Calculated properties

C2H11N2O4P (P21/c) was studied in r²SCAN+rVV10, where its volume equals 8.1 Å³/atom. Measurements on it find a volume of 8.16 Å³/atom (293 K, diffraction). In<sub>3</sub>AlNP<sub>3</sub> (Cm) was studied in r2SCAN, where its volume equals 21.2 Å³/atom. Mg3FeO6 (R-3) was studied in r²SCAN+U, where its volume equals 10.3 Å³/atom. Within SevenNet-0+D3(BJ) (machine-learned potential), Ca2InSbO6 (C2/m) is found to have a volume of 12.8 Å³/atom. Within r²SCAN+rVV10, Se2S (C2) is found to have a volume of 26.1 Å³/atom. Na<sub>2</sub>TaNbO<sub>6</sub> (Imm2) was studied in MACE-MPA-0 (machine-learned potential), where its volume equals 12.9 Å³/atom. Within r²SCAN+SOC, LaYPdZn (Amm2) is found to have a volume of 24.8 Å³/atom. TaNiP<sub>8</sub> (P-31c) was studied in r2SCAN, where its volume equals 15.2 Å³/atom. Fe<sub>2</sub>MnSi (P4/mmm) was studied in r2SCAN, where its volume equals 11.6 Å³/atom. In the lab, Fe2MnSi (Fm-3m) shows a volume of 10.92 Å³/atom (diffraction). Rb<sub>2</sub>TiTeSe<sub>2</sub> (Cmcm) was studied in r²SCAN+rVV10, where its volume equals 33.0 Å³/atom. Ca<sub>2</sub>HgO<sub>2</sub>Cl<sub>2</sub> (C2/m) was studied in r2SCAN, where its volume equals 19.9 Å³/atom. Sc2Fe3Ir (R-3m) was studied in r2SCAN, where its volume equals 15.3 Å³/atom. CsTaPS<sub>6</sub> (P2<sub>1</sub>/c) was studied in r²SCAN+rVV10, where its volume equals 26.1 Å³/atom. Experiment gives it a volume of 26.44 Å³/atom (293 K, diffraction). Within r2SCAN, CoRhPd (P3m1) is found to have a volume of 13.4 Å³/atom. Within PBEsol, TiCrAs (P-62m) is found to have a volume of 13.6 Å³/atom. KGaH2 (Cmcm) was studied in r2SCAN, where its volume equals 18.0 Å³/atom. Within r²SCAN+U, Ce<sub>2</sub>UO<sub>6</sub> (P-3m1) is found to have a volume of 13.6 Å³/atom. Ga<sub>3</sub>Al<sub>2</sub>P<sub>4</sub>As (R3m) was studied in r²SCAN+D4, where its volume equals 20.6 Å³/atom. Within r2SCAN, Sr<sub>4</sub>SnGeO<sub>8</sub> (C2/m) is found to have a volume of 13.8 Å³/atom. Within r2SCAN, InAl<sub>3</sub>PAs<sub>3</sub> (Pmm2) is found to have a volume of 23.5 Å³/atom. Within r2SCAN, Sc<sub>3</sub>MgIr<sub>8</sub> (P3m1) is found to have a volume of 16.4 Å³/atom. C<sub>11</sub>H<sub>17</sub>NO<sub>2</sub> (P2<sub>1</sub>) was studied in r²SCAN+rVV10, where its volume equals 8.1 Å³/atom. Co<sub>3</sub>Pt (Pmmn) was studied in PET-OMat-S (machine-learned potential), where its volume equals 12.1 Å³/atom. Al2S3 (Pna21) was studied in PBEsol, where its volume equals 18.0 Å³/atom. Within PET-MAD-S 1.6 (machine-learned potential), Ca<sub>3</sub>LaRh<sub>4</sub>Sn<sub>8</sub> (Cm) is found to have a volume of 22.5 Å³/atom. Ti<sub>2</sub>NiSi<sub>2</sub> (C2/m) was studied in r2SCAN, where its volume equals 13.8 Å³/atom. Within r²SCAN+U, Zn3MnFe8O16 (P-4m2) is found to have a volume of 10.8 Å³/atom. Within r2SCAN, AlB2-type VB2 (P6/mmm) is found to have a volume of 7.8 Å³/atom. In the lab, it shows a volume of 7.82 Å³/atom (diffraction). Within r²SCAN+rVV10, C<sub>3</sub>H<sub>8</sub>ON<sub>2</sub> (Fdd2) is found to have a volume of 8.4 Å³/atom. In experiments on it, the volume is 9.10 Å³/atom (180 K, diffraction). Within r2SCAN, argutite (germanium oxide) is found to have a volume of 9.3 Å³/atom. Experiment gives it a volume of 9.20 Å³/atom (diffraction). Within SevenNet-l3i5+D3(BJ) (machine-learned potential), vanadium pentafluoride (VF<sub>5</sub>) (P4/n) (1.5 GPa) is found to have a volume of 12.9 Å³/atom. Experimentally, VF5 (Pnma) at ambient pressure has a volume of 14.16 Å³/atom (diffraction). hcp thallium metal was studied in MS2, where its volume equals 28.5 Å³/atom. Measurements on Tl (P63/mmc) find a volume of 28.57 Å³/atom (297 K, diffraction).